Simulation summary

RhPd3As8 (space group R-3), (0001) surface, 6.9 Å film by HSE -> calculated band gap 0.00 eV
NbS (space group P-6m2) by WC+SOC -> calculated band gap 0.00 eV
Hf(AsO$_4$)F (space group C2/m) by HSE -> calculated band gap 6.80 eV
TlAsBr3 (space group C2/m) by HSE -> calculated band gap 2.67 eV
TiSnS$_3$Se (space group Pm), at 2 GPa by rVV10 -> calculated band gap 0.00 eV
Pb$_2$MnAlO$_2$(BO$_3$)$_2$ (space group P2$_1$/c) by r2SCAN+U -> calculated band gap 1.57 eV
AsP (space group C2/m) by HSE -> calculated band gap 0.26 eV [experimental value: P0.5As0.5 (alloy, Cmce): band gap = 0.26 eV (absorption edge from polarised infrared reflection)]
Zr$_2$Co (space group I4/mmm) by DFT-LDA -> calculated band gap 0.00 eV [experimental value: Zr2Co (I4/mcm): band gap = 0 eV (a metal, no gap)]
ZnGe$_{0.375}$Si$_{0.625}$P$_2$ (space group I$\bar{4}$2d), random solid solution by HSE -> calculated band gap 1.98 eV
MgCuGaTe3 (space group Cm), on the lattice of MgCuInTe3 by HSE -> calculated band gap 1.05 eV
Fe$_2$ZnSi (space group P4/mmm) by WC -> calculated band gap 0.00 eV
Rb$_3$TlV$_2$O$_8$ (space group P$\bar{3}$m1) by HSE -> calculated band gap 4.06 eV
Tl2TeO3 (space group P21/c) by HSE -> calculated band gap 3.10 eV
In$_4$SnO$_8$ (space group C2/m) by HSE -> calculated band gap 2.74 eV
WCrAl$_2$ (space group P4mm) by r²SCAN -> calculated band gap 0.00 eV
LiCrSnS$_4$ (space group Imma) by HSE -> calculated band gap 1.79 eV
LaAu$_2$AlSi (space group P4/nmm) by HSE -> calculated band gap 0.00 eV
TaMoW$_2$ (space group Fm$\bar{3}$m) by HISS -> calculated band gap 0.00 eV
Ag$_2$MnSiS$_4$ (space group I$\bar{4}$2m), spins 120° spiral by B3LYP -> calculated band gap 2.87 eV
Fe$_3$Ga (space group Immm), +2% uniaxial strain along [010] by GGA-PBEsol -> calculated band gap 0.00 eV
Zr$_3$Br$_4$Cl$_2$ (space group P3m1) by HSE -> calculated band gap 1.04 eV
BiGaAsO$_6$ (space group P$\bar{3}$1c) by HSE -> calculated band gap 0.00 eV
K$_2$AmCl$_6$ (space group P2$_1$/c) by HSE -> calculated band gap 1.77 eV
PtSc6Se5 (space group C2/m) by HSE -> calculated band gap 0.00 eV
Hf2CoAl4 (space group Cm) by HSE -> calculated band gap 0.00 eV
RbSrBi (space group P4/nmm) by DD-RSH-CAM -> calculated band gap 1.50 eV
Ag2PtCuAl2 (space group C2) by HSE03+SOC -> calculated band gap 0.00 eV
ScSe (space group P6$_3$/mmc) by rSCAN -> calculated band gap 0.00 eV
Sr2AsI (space group R-3m) by HSE -> calculated band gap 2.10 eV
NaCuIn$_2$S$_4$ (space group I$\bar{4}$) by HSE -> calculated band gap 1.76 eV
C$_2$H$_7$O$_8$PSr (space group P2$_1$/c) by HSE -> calculated band gap 6.88 eV
Cs$_2$AgNdI$_6$ (space group P$\bar{3}$m1) by HSE (remark: 4f levels left out) -> calculated band gap 3.26 eV